formula & space group & system & functional & remark & result & measured \\
\hline
ScPt & Pm$\bar{3}$m, #221 & fixed ScNi cell & LDA & - & mean density of states in a window of roughly ±0.2 eV centred on E$_F$ 0.595 states/eV per atom; Fermi-surface average of v$_F$ 7.440 10⁵ m/s & - \\
Y$_3$Au$_2$ & Cmmm, #65 & - & PBEsol & - & mean density of states in a window of roughly ±0.2 eV centred on E$_F$ 1.078 states/eV per atom; G$_{VRH}$ 19.68 GPa; Young's modulus (Voigt–Reuss–Hill average) 53.43 GPa; directionally averaged bare plasma frequency 3.037 eV; orientationally averaged ρλ figure of merit 16.95 10⁻¹⁶ Ω m²; ν$_H$ 0.357 & - \\
B2 NiMn & Pm-3m & -0.8% uniaxial strain along [110] & PBEsol & - & mean density of states in a window of roughly ±0.2 eV centred on E$_F$ 0.778 states/eV per atom; Fermi-surface average of v$_F$ 3.265 10⁵ m/s; spin polarization P close to the Fermi level -63.43 %; maximum local spin moment 3.422 μ_B; energy relative to the unstrained structure -0.113 meV/atom; axial stress under uniaxial loading (tensile positive) -0.415 GPa & - \\
TiZr$_2$V & F$\bar{4}$3m, #216 & fixed TiNb$_2$V cell & AM05 & - & mean density of states in a window of roughly ±0.2 eV centred on E$_F$ 1.696 states/eV per atom; Fermi-surface average of v$_F$ 3.399 10⁵ m/s & - \\
In2AlNSb2 & P3m1 & at 2 GPa & r²SCAN & - & mean density of states in a window of roughly ±0.2 eV centred on E$_F$ 0.161 states/eV per atom; directionally averaged bare plasma frequency 2.177 eV; in-plane Drude plasma frequency 2.360 eV; intraband plasma frequency ω$_p$ (E ∥ c) 1.756 eV; orientationally averaged ρλ figure of merit 60.48 10⁻¹⁶ Ω m²; product of resistivity and electron mean free path in the ab plane 52.85 10⁻¹⁶ Ω m² & - \\
Zr$_2$GaC & R3m, #160 & - & PBEsol & - & mean density of states in a window of roughly ±0.2 eV centred on E$_F$ 0.377 states/eV per atom; Fermi-surface average of v$_F$ 4.539 10⁵ m/s; G$_{VRH}$ 87.53 GPa; Young's modulus (Voigt–Reuss–Hill average) 215.7 GPa; stiffness matrix element C11 272.2 GPa; stiffness matrix element C12 77.90 GPa & - \\
MgHfPd2 & Fm-3m & - & SCAN+rVV10 & - & mean density of states in a window of roughly ±0.2 eV centred on E$_F$ 0.505 states/eV per atom; Fermi-surface average of v$_F$ 6.713 10⁵ m/s & - \\
Rb & Fddd & - & MS2 & - & mean density of states in a window of roughly ±0.2 eV centred on E$_F$ 0.900 states/eV per atom; Fermi-surface average of v$_F$ 6.388 10⁵ m/s & - \\
Ta$_7$W & R$\bar{3}$m, #166 & - & optB88-vdW & - & mean density of states in a window of roughly ±0.2 eV centred on E$_F$ 1.171 states/eV per atom & - \\
Al$_2$In$_2$N$_2$PAs & Pmm2, #25 & (100) biaxial strain, ε = -1% & r²SCAN & - & mean density of states in a window of roughly ±0.2 eV centred on E$_F$ 0.159 states/eV per atom; energy relative to the unstrained structure 2.017 meV/atom; avg. in-plane stress (+ = tension) -1.726 GPa & - \\
RuPd$_3$Ge$_4$ & Pm, #6 & (001) biaxial strain, ε = +3% & r²SCAN & - & mean density of states in a window of roughly ±0.2 eV centred on E$_F$ 0.402 states/eV per atom; energy relative to the unstrained structure 17.41 meV/atom; avg. in-plane stress (+ = tension) 5.724 GPa & - \\
Sc$_3$Se$_2$S & Immm, #71 & uniaxial [001] strain of +2%, laterally clamped & MS0 & - & mean density of states in a window of roughly ±0.2 eV centred on E$_F$ 0.515 states/eV per atom; energy relative to the unstrained structure 2.584 meV/atom; axial stress under uniaxial loading (tensile positive) 2.750 GPa & - \\
PdNb$_2$Se$_6$ & C2/m, #12 & fixed PdNb$_2$S$_6$ cell & optB88-vdW & - & mean density of states in a window of roughly ±0.2 eV centred on E$_F$ 0.223 states/eV per atom & - \\
CaPdGa2Ge & I4mm & - & PBEsol+SOC & - & mean density of states in a window of roughly ±0.2 eV centred on E$_F$ 0.320 states/eV per atom & - \\
TiCoP & Pnma & (001) surface, 13.5 Å film & PBEsol & - & mean density of states in a window of roughly ±0.2 eV centred on E$_F$ 0.690 states/eV per atom & - \\
ordered Hf$_{0.5}$Ti$_{0.5}$SeTe & P3m1, #156 & +2% biaxial strain in (0001), no Poisson relaxation & r²SCAN & - & mean density of states in a window of roughly ±0.2 eV centred on E$_F$ 0.237 states/eV per atom & - \\
MnFe$_2$Co$_3$ & P4/mmm, #123 & - & MS1 & - & mean density of states in a window of roughly ±0.2 eV centred on E$_F$ 0.274 states/eV per atom; spin polarization P close to the Fermi level 56.97 %; maximum local spin moment 3.220 μ_B & - \\
SnSe & I4/mmm, #139 & - & WC & - & mean density of states in a window of roughly ±0.2 eV centred on E$_F$ 0.127 states/eV per atom & - \\
AuIn & Pnma, #62 & +2.4% uniaxial deformation along [100] & HSE06 & - & mean density of states in a window of roughly ±0.2 eV centred on E$_F$ 0.251 states/eV per atom; axial stress under uniaxial loading (tensile positive) 0.613 GPa & - \\
Re$_2$CoSn$_3$ & Cmmm, #65 & - & r²SCAN & doubtful: the cells may be in different spin or electronic states, so their differences needn't come from the stated change & mean density of states in a window of roughly ±0.2 eV centred on E$_F$ 0.705 states/eV per atom & - \\
ScAgNiGa & P-6m2 & - & PBEsol & - & mean density of states in a window of roughly ±0.2 eV centred on E$_F$ 0.535 states/eV per atom; energy per atom referenced to the P63mc structure 5.86 meV/atom & - \\
SrRu2As2 & I4/mmm & - & SCAN & - & mean density of states in a window of roughly ±0.2 eV centred on E$_F$ 0.350 states/eV per atom & - \\
Ag$_5$Cu$_3$ & P2/m, #10 & (001) biaxial strain, ε = +0.8% & r²SCAN & - & mean density of states in a window of roughly ±0.2 eV centred on E$_F$ 0.301 states/eV per atom; energy relative to the unstrained structure 0.897 meV/atom; avg. in-plane stress (+ = tension) 1.070 GPa & - \\
Heusler TiCo$_2$Al & Fm$\bar{3}$m, #225 & uniaxial [001] strain of +3%, laterally clamped & r²SCAN & - & mean density of states in a window of roughly ±0.2 eV centred on E$_F$ 0.304 states/eV per atom; Fermi-surface average of v$_F$ 4.323 10⁵ m/s; spin polarization P close to the Fermi level 96.98 %; maximum local spin moment 0.851 μ_B; energy relative to the unstrained structure 9.928 meV/atom; axial stress under uniaxial loading (tensile positive) 8.354 GPa & unstrained TiCo2Al (Fm-3m): ordered moment = 0.35 μB (for Co) \\
NiRu$_2$Al$_3$ & P$\bar{3}$m1, #164 & - & M11-L & - & mean density of states in a window of roughly ±0.2 eV centred on E$_F$ 0.223 states/eV per atom & - \\
Y$_5$P & R$\bar{3}$m, #166 & - & LDA & - & mean density of states in a window of roughly ±0.2 eV centred on E$_F$ 1.316 states/eV per atom & - \\
MoNbRuCu & P2/m, #10 & fixed TaNbRuCu cell & r2SCAN+rVV10 & - & mean density of states in a window of roughly ±0.2 eV centred on E$_F$ 0.764 states/eV per atom; Fermi-surface average of v$_F$ 4.277 10⁵ m/s & - \\
ordered ZrPtGa$_{0.5}$Al$_{0.5}$ & P$\bar{6}$m2, #187 & - & PBEsol & - & mean density of states in a window of roughly ±0.2 eV centred on E$_F$ 0.537 states/eV per atom & - \\
BaAgAl & P4/nmm, #129 & - & HSEsol & - & mean density of states in a window of roughly ±0.2 eV centred on E$_F$ 0.601 states/eV per atom & - \\
Au$_2$Pd$_2$In & C2/m, #12 & fixed Au$_2$Cu$_2$In cell & optB88-vdW & - & mean density of states in a window of roughly ±0.2 eV centred on E$_F$ 0.350 states/eV per atom & - \\
Cu$_5$Sn & C2/m, #12 & fixed Pt$_5$Sn cell & PBEsol & - & mean density of states in a window of roughly ±0.2 eV centred on E$_F$ 0.320 states/eV per atom & - \\
SrAg$_2$Si$_2$ & I4/mmm, #139 & - & LDA & - & mean density of states in a window of roughly ±0.2 eV centred on E$_F$ 0.299 states/eV per atom & - \\